{"compound": "B1 strontium oxide", "system": "on the r2SCAN structure", "experimental value": "band gap 5.8 eV", "method": "r2SCAN with independent particles and HSE06's gap, where absorption reaches 1 per μm", "remark": "by direct transitions alone, 0.10 eV above the indirect gap", "calculated optical gap [eV]": 4.89}
{"compound": "ferroelectric LiNbO3", "space_group": "R3c", "system": "on the r2SCAN structure", "experimental value": "optical gap 3.8 eV (single crystal, onset of fundamental absorption, approximate)", "method": "r2SCAN with independent particles and HSE06's gap, where absorption reaches 1 per μm", "remark": "by direct transitions alone, 0.07 eV above the indirect gap", "calculated optical gap [eV]": 5.10}
{"compound": "dithallium tritelluride", "space_group": "Cc", "system": "on the r2SCAN+rVV10 structure", "experimental value": "Tl2Te3 (C2/c): band gap 0.7 eV", "method": "r2SCAN+rVV10 with independent particles and HSE06's gap, where absorption reaches 1 per μm", "remark": "by direct transitions alone, 0.48 eV above the indirect gap", "calculated optical gap [eV]": 1.21}
{"compound": "CdCl2-type cobalt chloride", "space_group": "R-3m", "system": "on the r2SCAN+U+rVV10 structure", "experimental value": "optical gap 3.35 eV (single crystal, charge-transfer absorption edge)", "method": "r2SCAN+U+rVV10 with independent particles and HSE06's gap, where absorption reaches 1 per μm", "calculated optical gap [eV]": 4.54}